First-principles data

At the r2SCAN+rVV10 level, Cl6 Ga1 Sb1 in P21/c, monoclinic shows a bulk elastic modulus of 11 GPa.
At the r2SCAN+rVV10 level, Hg1 Na2 S2 in Pbca, orthorhombic shows a bulk elastic modulus of 25 GPa.
According to r2SCAN+rVV10, As1 Au1 Ba2 in Fm-3m, cubic has a bulk elastic modulus of 42 GPa.
At the r2SCAN+rVV10 level, Cu1 Se3 Th4 in I4/mmm, tetragonal shows a bulk elastic modulus of 102 GPa.
According to r2SCAN+rVV10, As8 Ba3 Ca1 Ce3 Th1 in R-3m, rhombohedral has a bulk elastic modulus of 60 GPa.
At the r2SCAN+rVV10 level, rock salt titanium mononitride shows a bulk elastic modulus of 303 GPa. In the lab, it shows a bulk modulus of 282 GPa (powder, radial X-ray diffraction in a diamond-anvil cell at 54.7 degrees).
At the r2SCAN level, anatase TiO2 in I41/amd shows a bulk elastic modulus of 199 GPa. Measurements on it find a bulk modulus of 190 GPa (anatase, 298 K, isothermal).
According to r2SCAN+rVV10, Br3 Cl4 Nb3 Po1 in P3m1, trigonal has a bulk elastic modulus of 25 GPa.
At the r2SCAN level, Al1 As6 Nb3 O24 in R3, rhombohedral shows a bulk elastic modulus of 39 GPa.
At the r2SCAN level, Pd1 Rh1 Sn4 in P4/mmm, tetragonal shows a bulk elastic modulus of 100 GPa.
According to r2SCAN, Ag1 Ba6 Pd2 Rh1 in R3, rhombohedral has a bulk elastic modulus of 19 GPa.
At the r2SCAN level, Pt1 Rh2 Sc1 in P4/mmm, tetragonal shows a bulk elastic modulus of 211 GPa.